crystal & symmetry & case & functional & calculated band-gap energy [eV] & experiment \\
\hline
KPI4 & C2, No. 5 & - & HSE06 hybrid DFT & 2.52 & - \\
SbOF3 & P42/mnm, No. 136 & - & HSE06 hybrid DFT & 4.15 & - \\
K2GaI3 & Immm & - & r²SCAN+rVV10 & 3.04 & - \\
face-centered cubic Ir & - & -1.6% biaxial strain in the (111) plane & HSE06 hybrid DFT & 0.00 & unstrained Ir (Fm-3m): band gap = 0 eV (a metal, no gap) \\
BaSrTiTe4 & P21/m & - & HSE06 hybrid DFT & 1.86 & - \\
AlNiTeO6 & P42nm, No. 102 & - & HSE06 hybrid DFT & 2.14 & - \\
Rb2SCl4IBr & I4mm, No. 107 & - & Hartree-Fock & 6.64 & - \\
C8H10CuN8O6 & P-1 & - & HSE06 hybrid DFT & 3.28 & - \\
PaRb2I6 & Fm-3m, No. 225 & - & HSE06 hybrid DFT & 3.21 & - \\
PtIrW2 & Pmmm, No. 47 & - & r²SCAN+SOC & 0.00 & - \\
AgMo4 & I4/m, No. 87 & - & DFT (PBEsol) & 0.00 & - \\
BaCd2As2O8 & R-3, No. 148 & - & HSE06 hybrid DFT & 3.80 & - \\
layered LiMoO2 & R-3m & - & r²SCANh & 0.00 & - \\
ReK2Cl2F4 & P-1, No. 2 & - & r2SCAN meta-GGA & 2.13 & - \\
ZrRb3Se3 & C2/m, No. 12 & - & HSE06 hybrid DFT & 0.96 & - \\
Al4GaP3As2 & R3m, No. 160 & - & MVS & 1.75 & - \\
BaSe3 & Cmcm, No. 63 & - & optB86b-vdW & 0.00 & BaSe3 (P-421m): band gap = 1.6 eV (powder, optical absorption edge) \\
zinc-blende BeSe & F-43m, No. 216 & +1.6% biaxial strain in the (110) plane, other dimensions held & GLLB-SC & 4.25 & unstrained BeSe (F-43m): band gap = 4.0 eV \\
CdPb4STe4 & R-3m, No. 166 & at 2 GPa & TPSS & 0.51 & - \\
RhIrGe4 & I41/amd, No. 141 & - & DFT (PBEsol) & 0.00 & - \\
CsLiThBr6 & P-31c & - & HSE06 hybrid DFT & 5.62 & - \\
Al3GaSbAs3 & P3m1, No. 156 & -1.2% biaxial strain in the (0001) plane & SCAN0 & 1.58 & - \\
Al8Ag6S15 & F23, No. 196 & - & r²SCAN+rVV10 & 1.85 & - \\
ZnAg2SiTe4 & I-4, No. 82 & - & HSE06 hybrid DFT & 1.56 & - \\
WLa3O7 & P21/m, No. 11 & - & HSE06 hybrid DFT & 1.32 & - \\
Al2Ga2PSb3 & P1, No. 1 & - & B3LYP & 1.87 & - \\
SnNiLa2S6 & P-3m1, No. 164 & - & r²SCAN+rVV10 & 0.00 & - \\
Ba8As5F & I-4, No. 82 & - & HSE06 hybrid DFT & 1.48 & - \\
Au6ZrHf2 & C2/m, No. 12 & - & r2SCAN meta-GGA & 0.00 & - \\
IrLiRb2O6 & Fm-3m, No. 225 & - & SCAN0 & 1.90 & - \\
CCl4 & Cmc21, No. 36 & - & HSE06+D3 & 6.25 & - \\
beta-tin Si & - & - & HSE12 & 0.00 & Si (Fd-3m): band gap = 1.17 eV (indirect) \\